PET-OMAD-S (machine-learned potential) gives Mg1 Pd2 Y1 in Fm-3m, #225 a volume of 18.4 Å³ per atom.
DFT-PBEsol gives Cd2 S3 Te2 Zn3 in Cm, #8 a volume of 24.4 Å³ per atom.
DFT-PBEsol gives Al1 S2 Se1 Te1 Tl1 Zn1 in P1, #1 a volume of 25.4 Å³ per atom.
r2SCAN+U predicts that Be1 Fe2 O6 Pa1 in P1, #1 has a volume of 11.2 Å³ per atom.
r2SCAN0 gives tetragonal tungsten disilicide in I4/mmm, #139 a volume of 13.2 Å³ per atom. In the lab, it shows a volume of 13.48 Å³/atom (diffraction).
DFT-r2SCAN predicts that Fe3 In3 Sn4 in Im-3m, #229 has a volume of 20.9 Å³ per atom.
r2SCAN+rVV10 predicts that Cs2 Gd1 I6 Li1 in Fm-3m, #225 has a volume of 42.1 Å³ per atom.
DFT-PBEsol predicts that Al2 N1 P1 Ti6 in C2/m, #12 has a volume of 15.0 Å³ per atom.
DFT-r2SCAN gives N2 V1 Zr1 in P-6, #174 a volume of 11.1 Å³ per atom.
DFT-r2SCAN gives La3 Zn11 in Immm, #71 a volume of 19.3 Å³ per atom.
rVV10 gives O1 P2 S2 in Cmc21, #36 a volume of 20.3 Å³ per atom.
EAM (force field) predicts that D03 Cu3Al has a volume of 13.2 Å³ per atom.
PET-OMat-S (machine-learned potential) predicts that Mo1 N2 Zr1 in P312, #149 has a volume of 11.2 Å³ per atom.
DFT-r2SCAN predicts that Co1 Ge4 Pd1 in R-3m, #166 has a volume of 16.3 Å³ per atom.
DFT-r2SCAN gives Pt1 Rh5 in P-62m, #189 a volume of 14.0 Å³ per atom.
DFT-PBEsol gives Cd2 S1 Se3 Sn1 in P1, #1 a volume of 27.0 Å³ per atom.